Calculated properties

K2MgGeS4 (space group I-42m) by DD-PBE0 => calculated direct band gap 4.892 eV
Cd2HgSeTe2 (space group Cm), under +3.38% shear between [001] and [010] by DSH => calculated direct band gap 0.998 eV
(010) CdZnSeTe surface (space group Cc), thickness t = 12.9 Å by HISS => calculated direct band gap 2.566 eV
MgNa2SnTe4 (space group I-4) by MGGAC => calculated direct band gap 2.447 eV
HgZn5Se6 (space group C222) by DFT-PBEsol => calculated direct band gap 0.746 eV
Cd2MoWO8 (space group I-4) by hybrid DFT (HSE06) => calculated direct band gap 4.244 eV
ZnTe (space group P63mc) by TASK => calculated direct band gap 2.537 eV [expt.: ZnTe (F-43m): band gap = 2.39 eV (2 K)]
Sc2InN3 (space group Pmmm) by DFT (LDA) => calculated direct band gap 0.646 eV
PbCdSn2Se4 (space group C2/m) by hybrid DFT (HSE06) => calculated direct band gap 0.971 eV
NaAsSe2 (space group R-3m) by hybrid DFT (HSE06) => calculated direct band gap 1.869 eV [expt.: NaAsSe2 (Pc): band gap = 1.75 eV (powder, optical absorption edge)]
KAgF2 (space group R-3m) by hybrid DFT (HSE06) => calculated direct band gap 5.328 eV
IrTeBr (space group C2/m) by rev-vdW-DF2 => calculated direct band gap 0.545 eV
Zn4Sn3SiP8 (space group C2), under biaxial strain of +1.2% in the (001) plane by HSE12s => calculated direct band gap 1.958 eV
ScLu5N6 (space group C2/m) by hybrid DFT (HSE06) => calculated direct band gap 1.522 eV, hole eff. mass (directional harmonic avg.) 0.321 mₑ
ordered Mg0.5Zn0.5Se (space group P-4m2), at a pressure of 4 GPa by HSE03 => calculated direct band gap 2.939 eV
CuInTe2 (space group I-42d) by r2SCAN0 => calculated direct band gap 1.844 eV [expt.: band gap = 1.06 eV]
TlSiP (space group R3m) by HSEsol => calculated direct band gap 0.497 eV, hole eff. mass (directional harmonic avg.) 0.115 mₑ
K2HfBr6 (space group C2/m) by hybrid DFT (HSE06) => calculated direct band gap 4.429 eV
Na2MgHgF6 (space group R3), uniaxially strained by +0.5% along [1-100] by GW (G0W0 from PBE) => calculated direct band gap 6.098 eV
ordered Sc0.5Al0.5N (space group R-3m) by PBE0 => calculated direct band gap 4.627 eV
NaInAs2O7 (space group C2) by optB88-vdW => calculated direct band gap 2.799 eV
Ga2Al2N3As (space group Cmm2) by r2SCAN0 => calculated direct band gap 1.142 eV
SnSi2 (space group I-4m2), +1% biaxial strain in the (001) plane by DFT-PBEsol (remark: doubtful: the gap is so narrow that the bands may be crossed or inverted) => calculated direct band gap 0.226 eV
ZnGa2GeN4 (space group I-42m), +4.5% biaxial strain in the (001) plane, other dimensions held by hybrid DFT (HSE06) => calculated direct band gap 2.272 eV [expt.: unstrained ZnGa2GeN4 (alloy, P63mc): band gap = 3.02 eV]
C12H6Se6 (space group C2/c), at a pressure of 4 GPa by HSE06+D3(BJ) (remark: doubtful: the cell isn't fully relaxed) => calculated direct band gap 1.449 eV
Hf2Te3SeCl4 (space group Cm), on the lattice of Hf2Te3SCl4 by HSE06+D3 => calculated direct band gap 1.291 eV
Ga4Al4TeSe7 (space group P3m1), uniaxially strained by +1% along [11-20] by HSE06+D3(BJ) => calculated direct band gap 1.825 eV, strain energy 0.698 meV atom⁻¹, uniaxial stress (+ tensile, − compressive) 0.910 GPa
Sc4P2SbAsO16 (space group Immm), uniaxially strained by +1.2% along [010] by hybrid DFT (HSE06) => calculated direct band gap 2.785 eV, median photon energy hν for optical transitions 10.68 eV
Pt2SnGeSe2 (space group P21), under biaxial strain of -4.5% in the (001) plane by DFT (r2SCAN) => calculated direct band gap 1.121 eV
(010) Ag2SiTe3 surface (space group Cc), thickness t = 13.3 Å by DFT-PBEsol => calculated direct band gap 0.637 eV
RbTaSCl4 (space group C2) by DD-r2SCANH => calculated direct band gap 4.920 eV
Zn4ScGaO7 (space group P63/mmc) by RS-DDH => calculated direct band gap 3.712 eV